Simulation summary

CaBiVO5 (P-1, no. 2) by DFT-r2SCAN -> calculated least direct gap slope with log volume 5.41 eV, hydrostatic bulk modulus 47.9 GPa
NaCu3MnSe4 (P-43m) by DFT-r2SCAN -> volume 22.1 Å³/atom
C12H14Br2CuN2 (P21/c, no. 14) by r2SCAN+rVV10 -> nearest neighbours (H–C) 1.08 Å, nearest neighbours (N–C) 1.34 Å, nearest neighbours (C–C) 1.38 Å, nearest neighbours (N–Cu) 1.99 Å, nearest neighbours (Cu–Br) 2.45 Å
LaAl3O6 (C2/c, no. 15) by DFT-HSE06 -> calculated band gap 5.74 eV
alpha-PbO2-type germania, [010], [100] shear strain component = +3% by DFT-r2SCAN -> lowest optical phonon at the zone centre (negative if imaginary) 197.1 cm⁻¹, mean electronic relative permittivity 4.109, long-wavelength refractive index (mean over directions) 2.027 [measured: unstrained GeO2 (P42/mnm): electronic permittivity 4.1 (in the basal plane); unstrained GeO2 (amorphous): refractive index 1.607 (at 589 nm)]
Sm2Ti2O5S2 (I4/mmm, no. 139), r2SCAN-optimized structure by HISS (remark: 4f levels left out) -> calculated band gap 2.49 eV [measured: band gap 2.0 eV]
CsWH2F8 (P-1, no. 2) by DFT-HSE06 -> sizes of the largest moments within atomic spheres (W) 0.42 μB
ZrTaC (C2/m, no. 12) by DFT-r2SCAN (remark: elastically unstable) -> elastic constant (C46) -93.7 GPa
ZnSnTeO6 (P-31c, no. 163) by DFT-r2SCAN -> electron density of states mass 0.23 m_e, effective density of conduction states at 300 K 2.8e+18 per cm³, distance to the next conduction band 2.69 eV, hole mass 2.6 m_e, hole density of states mass 4.9 m_e, effective density of valence states at 300 K 2.7e+20 per cm³
olivine cobalt(III) phosphate, 600 K by r2SCAN+U -> cubic forces at classical thermal displacements percent of harmonic 19, four phonon percent of heat carrying phonons scattering 10, tunnelling percent of conductivity 15
BaAg6Sn6 (Immm, no. 71), Sn-119 Moessbauer spectrometry by DFT-r2SCAN -> mean isomer shift against CaSnO3 or SnO2 2.49 mm/s
Sr2Pd3InGe4 (C222, no. 21) by DFT-r2SCAN -> lattice constant a 6.181 Å, lattice constant b 6.207 Å, lattice constant c 10.78 Å